B20 MnSi (space group P213) (+1% uniaxial strain along [001]) was studied in PBEsol+DMFT, where its γ equals 11.068 mJ/(mol K²). Measurements on unstrained MnSi (P213) find a Sommerfeld coefficient of 36 mJ/(mol K²). TiAgB (titanium silver boride) (space group Cmcm) ((100)-plane biaxial strain: -2.4%) was studied in PBEsol+DMFT, where its γ equals 3.030 mJ/(mol K²). CrMoPAs$_{3}$ (space group Cm) was studied in PBEsol+DMFT, where its γ equals 7.152 mJ/(mol K²). L12 TiPt$_{3}$ (space group Pm$\bar{3}$m) was studied in PBEsol+DMFT, where its γ equals 2.968 mJ/(mol K²). the Ru-Ni-Al compound Ru$_{2}$NiAl$_{2}$ (space group I4mm) (-2.4% uniaxial strain parallel to [001]) was studied in PBEsol+DMFT, where its γ equals 14.735 mJ/(mol K²). Pd3AlGa2O6 (space group C2/m) was studied in PBEsol+DMFT, where its γ equals 4.44 mJ/(mol K²). Within PBEsol+DMFT, Fe$_{2}$AlB$_{2}$ MAB phase is found to have a γ of 26.935 mJ/(mol K²). the Ti-W compound TiW (space group Cmme) was studied in PBEsol+DMFT, where its γ equals 6.946 mJ/(mol K²). Within PBEsol+DMFT, the Al-Rh compound AlRh (space group Cmmm) is found to have a γ of 1.194 mJ/(mol K²). IrRh3 (space group I4/mmm) was studied in PBEsol+DMFT, where its γ equals 12.292 mJ/(mol K²). The (110) surface of NiAlP (space group F-43m) (3.8 Å film) was studied in PBEsol+DMFT, where its γ equals 1.968 mJ/(mol K²). the Nb-W compound NbW (space group Pm$\bar{3}$m) was studied in PBEsol+DMFT, where its γ equals 2.576 mJ/(mol K²). Within PBEsol+DMFT, the Ni-Cu compound Ni$_{5}$Cu$_{7}$ (space group Cmmm) is found to have a γ of 43.64 mJ/(mol K²). Within PBEsol+DMFT, the Mn-Os-Al compound MnOsAl (space group P4/nmm) is found to have a γ of 11.295 mJ/(mol K²). Within PBEsol+DMFT, the Cu-Ru-Al compound CuRuAl$_{2}$ (space group P4/mmm) (m/n superlattice, m = 1, n = 1) is found to have a γ of 3.296 mJ/(mol K²). Within PBEsol+DMFT, a (100) slab of Nb-W-Mo compound Nb$_{3}$W$_{4}$Mo$_{4}$ (~14 Å thick, indexed on the ordered crystal's axes) is found to have a γ of 16.91 mJ/(mol K²). The (110) surface of HfNbMn2 (space group P4/mmm) (6.5 Å film) was studied in PBEsol+DMFT, where its γ equals 43.52 mJ/(mol K²). Within PBEsol+DMFT, Ni$_{2}$Te (nickel telluride) (space group Cmcm) is found to have a γ of 10.422 mJ/(mol K²). HfNb$_{5}$C$_{3}$N$_{3}$ (space group P3m1) was studied in PBEsol+DMFT, where its γ equals 11.38 mJ/(mol K²). delta-Al3Ni2 (space group P-3m1) was studied in PBEsol+DMFT, where its γ equals 3.365 mJ/(mol K²). Within PBEsol+DMFT, CaCuO2 (space group P4/mmm) (+2% biaxial strain in the (100) plane) is found to have a γ of 3.872 mJ/(mol K²). hexagonal Ni$_{3}$In ((11$\bar{2}$0)-plane biaxial strain: +1.5%) was studied in PBEsol+DMFT, where its γ equals 25.332 mJ/(mol K²). As measured, Ni3In (P63/mmc) has a Sommerfeld coefficient of 51.6 mJ/(mol K²) (with the phonons' share taken from Ni₃Sn, at a low temperature, from the heat capacity, on a sintered polycrystal). the Nb-Pt-In compound NbPtIn (space group P$\bar{6}$2m) was studied in PBEsol+DMFT, where its γ equals 7.728 mJ/(mol K²). The (10$\bar{1}$0) surface plane of Mg-Rh-Ag compound Mg$_{4}$Rh$_{2}$Ag$_{3}$ (space group P$\bar{3}$m1) (3.8 Å thick film) was studied in PBEsol+DMFT, where its γ equals 9.585 mJ/(mol K²). Within PBEsol+DMFT, ordered MoAs$_{0.5}$P$_{0.5}$ (space group Pmm2) (m/n superlattice, m = 2, n = 2) is found to have a γ of 2.224 mJ/(mol K²). Within PBEsol+DMFT, CoNi$_{3}$Se$_{4}$ (cobalt nickel selenide) (space group P$\bar{4}$3m) ((110)-plane biaxial strain: -1.5%) is found to have a γ of 31.688 mJ/(mol K²). Within PBEsol+DMFT, TaWCr2C4 (space group C2/m) (on the lattice of TaWV2C4) is found to have a γ of 35.016 mJ/(mol K²). the Pd-Mn compound PdMn$_{7}$ (space group Fm$\bar{3}$m) was studied in PBEsol+DMFT, where its γ equals 77.384 mJ/(mol K²). Within PBEsol+DMFT, the Ru-Co-Cu compound RuCo$_{4}$Cu$_{3}$ (space group Pmmm) is found to have a γ of 80.16 mJ/(mol K²). Within PBEsol+DMFT, the (001) surface of Nb2Sn (space group I4/mmm) (4.5 Å film) is found to have a γ of 9.573 mJ/(mol K²). Within PBEsol+DMFT, Co₂SmP₂ (space group I4/mmm) (under uniaxial strain of +1.6% in the [001] direction, other dimensions fixed) is found to have a γ of 37.185 mJ/(mol K²). VReP$_{2}$ (vanadium rhenium phosphide) (space group P$\bar{3}$m1) was studied in PBEsol+DMFT, where its γ equals 6.076 mJ/(mol K²).